Simulation summary

When RbGeBr3 (space group R3c) is calculated with DFT-HSE06, the calculated bandgap energy is 1.67 eV. In experiments on RbGeBr3 (perovskite), the band gap is 2.74 eV.

When K₂SbF₅ (potassium pentafluoroantimonate(III)) (space group #63) is calculated with DFT-HSE06, the calculated bandgap energy is 6.08 eV.

We ran DFT-r2SCAN on Mg2ScRuO6 (space group C2) and found that its calculated bandgap energy is 1.46 eV.

When Cr₂S₂ICl (space group #25) is calculated with DFT-HSE06, the calculated bandgap energy is 1.40 eV.

When the Al₄PAs₂Sb(0 1 0) surface (space group #8) (slab thickness = 10.2 Å) is calculated with DFT-HSE06, the calculated bandgap energy is 1.28 eV.

When Ga₄N₃As (space group #8) is calculated with LAK, the calculated bandgap energy is 0.00 eV.

When Pd (space group Fm-3m) (+2.25% shear strain between [110] and [001]) is calculated with DFT-r2SCAN, the calculated bandgap energy is 0.00 eV. In the lab, unstrained Pd (Fm-3m) shows a band gap of 0 eV (a metal, no gap).

We ran PBE+D4+U on ZnO (zinc oxide) (space group #216) ((111) biaxial strain, ε = +2%) and found that its calculated bandgap energy is 1.68 eV. As measured, unstrained ZnO (zinc blende, F-43m) has a band gap of 3.27 eV.

When AlGaSb₂ (space group #166) is calculated with DFT-PBEsol, the calculated bandgap energy is 0.00 eV.

We ran WC on SnRuSr₂O₆ (space group #12) and found that its calculated bandgap energy is 0.00 eV.

When CuBr2 (space group P4/mmm) is calculated with PBE+D3(BJ), the calculated bandgap energy is 0.00 eV.

We ran rev-vdW-DF2 on GaAsTe (space group P21) and found that its calculated bandgap energy is 0.77 eV.

We ran DFT-PBE on perovskite-type Rh₃HoB (remark: 4f levels left out) and found that its calculated bandgap energy is 0.00 eV.

We ran DFT-PBEsol on Ga₃Co (space group #123) (in the unit cell of CoAl₃) and found that its calculated bandgap energy is 0.00 eV. Measurements on unstrained Ga3Co (tetragonal, P42/mnm) find a band gap of 0 eV (a metal, no gap).

When SbSBr (antimony sulfobromide) (space group #156) is calculated with DFT-HSE06, the calculated bandgap energy is 1.82 eV. In the lab, SbSBr (Pnma) shows an optical gap of 2.2 eV (approximate, light absorption).

We ran r2SCANh on TaLi₅O₅ (space group #82) and found that its calculated bandgap energy is 5.39 eV.

When TiGePo (space group R-3m) is calculated with r2SCAN+rVV10, the calculated bandgap energy is 0.00 eV.

We ran mBJ on rock-salt strontium selenide ((001) biaxial strain, ε = -2.4%) and found that its calculated bandgap energy is 2.93 eV. Experiment gives unstrained SrSe (NaCl type, Fm-3m) a band gap of 3.81 eV (single crystal, 2 K, indirect, X conduction band to Γ valence band).

When tetragonal Rb2TeI6 (space group P4/mnc) is calculated with DFT-HSE06, the calculated bandgap energy is 1.97 eV. Experimentally, it has an optical gap of 1.43 eV (optical).

We ran GW (G0W0 from r2SCAN) on SnGaAgSe₄ (space group #82) and found that its calculated bandgap energy is 1.98 eV. As measured, SnGaAgSe4 (tetragonal) has a band gap of 1.7 eV.

When FeB (space group P-6m2) is calculated with DFT-r2SCAN, the calculated bandgap energy is 0.00 eV. As measured, FeB (Pnma) has a band gap of 0 eV (a metal, no gap).

We ran DFT-HSE06 on AcKS₂ (space group #166) and found that its calculated bandgap energy is 3.77 eV.

We ran DFT-r2SCAN on Pd₂TmGe₂ (space group #139) (remark: 4f levels left out) and found that its calculated bandgap energy is 0.00 eV.

When MoWTa₃C₄ (space group #160) is calculated with DFT-PBE, the calculated bandgap energy is 0.00 eV.